When CuScTe2 (P-42_1m) is calculated with r2SCAN+rVV10, the EFG tensor eigenvalue V_zz for Cu is 1.27 ×10²¹ V/m², the EFG asymmetry parameter η at the Cu site is 0.00, the absolute value of the nuclear quadrupole coupling constant of copper is 6.77 MHz, the highest zero-field quadrupole resonance frequency of the Cu nuclei is 3.38 MHz, the EFG tensor eigenvalue V_zz for Sc is -1.96 ×10²¹ V/m² and the EFG asymmetry parameter η at the Sc site is 0.37.
Experimentally, Cs2Mn3S4 (Ibam) has a volume of 26.86 Å³/atom (diffraction). We ran r2SCAN+rVV10 on Cs2Mn3S4 (Ibam) and found that its mean atomic volume is 26 Å^3/atom.
We ran SevenNet-0+D3(BJ) (machine-learned potential) on beryllium sulfide (BeS) (P-3m1) and found that its lowest zone-center optical phonon frequency (negative if imaginary) is 166.2 cm-1.
When Nb7Ni (Im-3m) (on the lattice of V7Ni) is calculated with DFT-LDA, the total magnetic moment per atom is 0.0 μB/atom.
When a vacant O site in yttrium scandate (YScO3) (Ibca) (Wyckoff site 16f, x = 0.12, y = 0.11, z = 0.16, optimal growth conditions for forming this defect) is calculated with r2SCAN with HSE06 band edges (remark: further charges may be stable), the formation energy (charge +2, Fermi level at VBM) is -6.92 eV, the formation energy (charge +1, Fermi level at VBM) is -3.68 eV, the formation energy (charge 0, Fermi level at VBM) is 0.50 eV and the formation energy (charge -1, Fermi level at VBM) is 5.58 eV.
When CaTcO3 (Pnma) is calculated with r²SCAN, the total magnetic moment per atom is 0.0 μB/atom.
When a random alloy of Co21Ge0.5W1.5B6 (Fm-3m) is calculated with r²SCAN, the avg. NN spacing (Co–Ge) is 2.34 angstrom and the avg. NN spacing (Co–W) is 2.38 angstrom.
When HfCu2Ga2 (P4/nmm) is calculated with r²SCAN, the formation energy per atom is -0.3 eV/atom.